Computed values

When Mg2MoTe2Cl4 [P3m1] is calculated with r²SCAN+rVV10, the calculated Kane energy of the transition across the least direct gap is 1.40 eV.

We ran r²SCAN on K2CdSnTe4 [I-42m] and found that its shear modulus is 11 GPa and its Young's modulus is 28 GPa.

We ran isotropic Eliashberg theory in r²SCAN on KW2O6 [Fm-3m] and found that its superconducting temperature by isotropic Eliashberg theory in r2SCAN is 0.0 K.

When RbBiRh2O6 [R-3] is calculated with GGA-PBEsol, the mean surface energy of the equilibrium shape is 0.55 J/m², the share of the equilibrium shape on its main form of face is 51 %, the flatness of the equilibrium shape is 2.76, the elongation of the equilibrium shape is 1, the sphericity of the equilibrium shape is 0.77 and the formation energy of a 5 nm particle is -1.028 eV per atom.

When CuRhSe4 [P2_1/c] is calculated with r²SCAN, the formation energy is -0.34 eV/atom.

We ran GGA-PBEsol on NiAs-type nickel(II) telluride [P6_3/mmc] and found that its phonon-limited resistivity at 300 K is 16.3 μΩ cm.

We ran PET-MAD-S 1.6+D3(BJ) (machine-learned potential) on a freestanding sheet of Ga3Se2S [Cm] (2 layers) and found that its cleavage energy is 0.31 J/m2.

We ran revTPSS on V substituting for W (site 1 of 2) in SrCaW2O8 [I-4] (1 in 4) and found that its net spin moment of the cell is 1 μB and its largest spin moment on one atom is 0.199 μB.

When CdZnO2 [P3m1] is calculated with GGA-PBEsol, the elastic constant C44 is 18.04 GPa, the Poisson's ratio (Hill average) is 0.403, the longitudinal speed of sound in a polycrystal is 4.876 km/s, the transverse speed of sound in a polycrystal is 1.970 km/s and the elastic Debye temperature is 275.9 K.

We ran DD-r²SCANH with spin-orbit coupling on KCuS [Pnma] and found that its excess of the least direct gap over the band gap by DD-r2SCANH is 0.00 eV.

We ran GGA-PBEsol on hexagonal ReB2 [P63/mmc] (-0.5% uniaxial strain along [0001]) and found that its resistivity times mean free path, ρλ (along c) is 6.285 10⁻¹⁶ Ω m², its energy relative to the unstrained cell is 0.752 meV/atom and its uniaxial stress, positive in tension is -5.283 GPa.

We ran r²SCAN on MnNi2Be2 [P4mm] and found that its formation energy is -0.34 eV/atom.

When a freestanding sheet of 2H β-gallium(II) selenide (1 layer) is calculated with PBE+D3(BJ), the cleavage energy is 0.30 J/m2.

We ran r²SCAN on rutile-type zinc difluoride (no spin) and found that its volume is 11.5 Å³/atom. Experimentally, ZnF2 (P42/mnm) has a volume of 11.56 Å³/atom (diffraction).

We ran an optimally tuned hybrid (PBE-based, with a spin-orbit correction) on YInSb2O8 [P2/c] and found that its calculated excess of the least direct gap over the band gap, by the optimally tuned hybrid is 0.05 eV.

We ran r²SCAN+rVV10 on Hf2Cl7 [C2] (remark: without LO-TO splitting) and found that its highest zone-center phonon frequency is 370 cm-1.